FeB-type YPt: calculated and measured properties

Formation energy. Calculations give -1.261 eV/atom with MACE-MPA-0 (machine-learned potential), -1.459 eV/atom with vdW-DF2, -1.3 eV/atom with PW91, -1.381 eV/atom with HSE06, -1.488 eV/atom with SCAN, -1.301 eV/atom with rev-vdW-DF2, -1.301 eV/atom with vdW-DF3-opt2, -1.266 eV/atom with BEEF-vdW, with its ensemble's spread, -1.348 eV/atom with HSE06+D3, -1.569 eV/atom with B3LYP, -1.267 eV/atom with PBE, -1.374 eV/atom with PET-OMATPES (a learned potential that was trained on r²SCAN), at its own relaxed structure and not DFT's, -1.352 eV/atom with r2SCAN and -1.23 eV/atom with PBEsol. Measurements give -208 kJ/mol, or -1.078 eV/atom (formation enthalpy, powder, direct synthesis calorimetry at 1473 K).

Melting point. Calculations give 1915 K with PBEsol. In the lab it is 1595 °C, or 1868 K.